formula, space group, case, functional, volume [Å³ per atom], measured
BaCoAgP, P4/nmm, -, r2SCAN, 22, -
Ti8Ru16Si8H, Imm2, no spin, r2SCAN, 13, -
CaMgAg, P-62m, -, r2SCAN, 25, -
CdBi₂PbO₆, R3, -, ωB97X, 16, -
TiPdIn, P6₃/mmc, -, HSE12, 17, -
Ca2Ag4Al3, Cmce, -, r2SCAN, 20, -
Pb₂Pm₂O₇, Fd-3m, -, r2SCAN, 14, -
La₂FeScSe₆, Fm-3m, -, PBEsol, 23, -
MgSbSe2I, C2/m, -, PET-OMAD-S (machine-learned potential), 27, -
Mg₂LaNbO₆, C2/m, -, r2SCAN, 13, -
C₁₄H₁₃CuN₂O₆P, P-1, -, r2SCAN+rVV10, 9, -
CaLa₂Hg₃, P4/mmm, -, WC, 27, -
Zn8Ge4Si4BiP15, P1, -, r2SCANh, 20, -
YBe₃As₃, R-3, -, r2SCAN, 18, -
YSc₄InN₆, P3m1, -, MACE-MPA-0 (machine-learned potential), 12, -
YCu₄Al₂, I4/mmm, -2.4% biaxial strain in the (001) plane, GAM, 15, -
Ti₂W₂C₃, R-3m, -, r2SCAN, 11, -
Rb₂BeHfSe₄, Fddd, -, r2SCAN+rVV10, 31, -
C30H30N2O16Tm2, P-1, -, r2SCAN+rVV10, 10, -
Ti3Ga2N2, P-3m1, -, r2SCAN, 13, -
CdTiSeO₆, P312, -, r2SCAN, 12, -
Sr₂Ga, C2/m, -, r2SCAN, 40, -
Rb₂MgBr₃Cl, Immm, -, r2SCAN+rVV10, 32, -
LuB12H12, C2/c, -, r2SCAN, 10, -
Sc₈OsAg₂, C2/m, -, r2SCAN, 22, -
YNi₄Pd₈, I4/mmm, -, r2SCAN, 15, -
K₃PaGe₂O₈, P-3m1, -, r2SCAN, 16, -
GaScAl2N4, Cm, -, LDA, 9, -
Pt₂Cd, P-3m1, -, r2SCAN+SOC, 16, -
FeNbTe₂, P2₁/c, -, r2SCAN+rVV10, 24, "volume 22.91 Å³/atom (293 K, diffraction)"
Tl₂Ti₄(NO₄)(PO₄)₅, C2, -, HSE06, 13, -
CsLiDy₂S₄, Cmcm, -, r2SCAN+rVV10, 24, -